First-principles data

Q: What does DFT (r2SCAN) give for α-Cu3V2O8 (P-1) (at 300 K)?
A: The intragrain lattice thermal conductivity along a for a grain size of 100 nm is 3.7 W/(m·K), the lattice thermal conductivity κ_L of an individual 100 nm crystallite along the b axis is 2.2 W/(m·K) and the intragranular κ_lat along the c axis (grain size 100 nm) is 3.3 W/(m·K).

Q: What does DFT (r2SCAN) give for rhombohedral PaBiLi2O6 (R-3, rhombohedral)?
A: The volume is 12.5 A^3/atom.

Q: What does DFT (r2SCAN) give for tetragonal Pd14MnSb (P4/mmm, tetragonal)?
A: The electronic density of states at the Fermi level N(E_F) is 1.01 per eV per atom.

Task: estimate the DFT (r2SCAN) result for YbAs2O6 (P-31m).
Answer: worst-axis resistivity scaling figure of merit ρ_0 × λ 116 ×10⁻¹⁶ Ω m²

Q: What does DFT (r2SCAN) give for tetragonal TiAg3S4 (I-42m, tetragonal)?
A: The worst-axis resistivity scaling figure of merit ρ_0 × λ is 68.4 ×10⁻¹⁶ Ω m².

Q: What does DFT (r2SCAN) give for orthorhombic Nb4B (Pmc21, orthorhombic)?
A: The E_form is -0.32 eV atom⁻¹.

Q: What does DFT (r2SCAN) give for a neutral S vacancy (site 2 of 4) in Pt2S2SeTe (Cm) (36-atom cell)?
A: The electronic density of states near the Fermi level (within about 0.4 eV) is 0.243 states/eV per atom.

Q: What does r2SCAN+rVV10 shifted to the HSE06 gap give for monoclinic C10H16Cl4Se (C2/c, monoclinic)?
A: The refractive index for 589 nm light polarised parallel to the b-axis is 1.73, the index of refraction at 16° to the a-axis for a wavelength of 589 nm is 1.74 and the n(589 nm) at 28° from c is 1.99.

Q: What does r2SCAN+rVV10 give for RbAgPuTeSe2 (P21/m)?
A: The electronic density of states N(E_F) with SO coupling is 0.52 per eV per atom.

Task: estimate the DFT (r2SCAN) result for NaPt4Si3 (P4/mmm).
Answer: compression modulus 161 GPa

Q: What does DFT (r2SCAN) give for the (101) facet of orthorhombic PtP2O6 (Pmna, orthorhombic) (top layer half a plane of O, then O and P)?
A: The O surface-atom displacement along the outward normal, referenced to the slab center is 0.00 angstrom.

Task: estimate the DFT-PBEsol result for cubic ammonium chloride (P-43m, cubic).
Answer: lattice constant a 3.783 angstrom

Task: estimate the hybrid DFT (HSE06) result for diffusion of interstitial C in cuprite copper(I) oxide (charge state 0) (remark: In r2SCAN the search met a form with two or more host atoms on other elements' sites, 1.3 eV under the path's top; In earlier runs, with structures that HSE06 relaxed itself, its barrier was 2.17 eV, so r2SCAN's may not suit this or the later methods; this method missed its lab check).
Answer: migration energy E_m for 3D transport 2.05 eV

Task: estimate the r2SCAN+rVV10 result for monoclinic KOH·4H2O (P21/c, monoclinic).
Answer: calculated electronic band gap 5.37 eV

Q: What does r2SCAN+rVV10 with HSE06 band edges give for V_Sb in trigonal Mg2BaSb2 (P-3m1, trigonal) (remark: further charges may be stable)?
A: The N_unpaired (q = +2) is 1 and the N_unpaired (q = +1) is 0.00.

Q: What does DFT (r2SCAN) give for monoclinic In4Ag2Cu (C2/m, monoclinic)?
A: The compression modulus is 67 GPa.

Q: What does r2SCAN+rVV10, at 300 K with vibrations give for bismuthinite (Bi2S3) (Pnma)?
A: The volume is 25.4 A^3/atom.
Experiment gives Bi2S3 (Pnma) a volume of 25.36 Å³/atom (diffraction).

Task: estimate the r2SCAN+U result for monoclinic MnCsO2 (C2/c, monoclinic).
Answer: b-axis electron effective mass 0.81 m₀, electron effective mass along an axis tilted 12 degrees from [101] 0.89 m₀ and electron effective mass along an axis tilted 24 degrees from [10−1] 1.1 m₀

Task: estimate the DFT (r2SCAN) result for the (001) facet of monoclinic rubidium fluorosulfite (P21/m, monoclinic) (top layer F, then S, from the bulk band edges).
Answer: valence band maximum below the vacuum level 6.49 eV

Q: What does DFT (r2SCAN) give for orthorhombic AlZnMg14 (Amm2, orthorhombic)?
A: The spectral width of the hyperbolic regime is 0.00 eV and the ⟨ε_2^inter⟩ (800–2500 nm) is 85.

Q: What does hybrid DFT (HSE06) give for orthorhombic Ni3Pd3Fe2 (Pmmm, orthorhombic) (biaxially strained by -2% in the (001) plane)?
A: The net spin moment is 1.29 Bohr magnetons per atom.

Task: estimate the DFT (r2SCAN) result for La4IrGa12 (Im-3m).
Answer: mean Bader atomic volume of lanthanum 21.5 Å^3, mean Bader atomic volume of iridium 25.0 Å^3 and mean Bader atomic volume of gallium 19.8 Å^3

Q: What does hybrid DFT (HSE06) give for rhombohedral PuLi12N6 (R-3, rhombohedral)?
A: The calculated electronic band gap is 2.16 eV.

Q: What does DFT (r2SCAN) give for orthorhombic Co5Hf6 (Immm, orthorhombic)?
A: The net spin moment is 0.30 Bohr magnetons per atom.